Simulation summary

In experiments on Ca3Fe2O5Cl2 (I4/mmm), the optical gap is 2.08 eV (from a direct-gap Tauc fit, at an unstated temperature, by optical absorption). r²SCAN+U+rVV10 gives Ca3Fe2O5Cl2 [I4/mmm] a calculated smallest direct gap of 2.68 eV.
r²SCAN+U gives AgMnO2 [C2/m] a crystallographic density Dx of 6.42 g/cm^3.
r²SCAN predicts that CaNiPtSi2(103) [I4mm] (ISPIN = 1) has a surface energy of 1.23 J/m2.
DFT-LDA gives ordered Mg0.5Hg0.5Se [P-4m2] a Hill shear modulus of 12.47 GPa, a modulus of elasticity (Hill average) of 34.77 GPa, an elastic stiffness constant C11 of 81.59 GPa, an elastic stiffness constant C12 of 41.33 GPa and an elastic stiffness constant C13 of 49.11 GPa.
r²SCAN+U gives α-sodium cobalt phosphate a magnetic moment per atom of 0.00 μ_B/atom.
r²SCAN gives GdIr2B2 [I4/mmm] a maximum on-site magnetic moment of 7.07 Bohr magnetons, a μ0M of 1.16 T, an absolute spin polarisation at the Fermi level of 5 % and an energy of the lowest non-ferromagnetic order relative to the ferromagnetic state of 2 meV per magnetic atom.
r²SCAN+U gives rubidium manganese trichloride (RbMnCl3) [P6_322] a magnetic moment per atom of 0.00 μ_B/atom.
r²SCAN gives InTi4N3 [P6_3/mmc] a vF (rms) of 2.51 10⁵ m/s.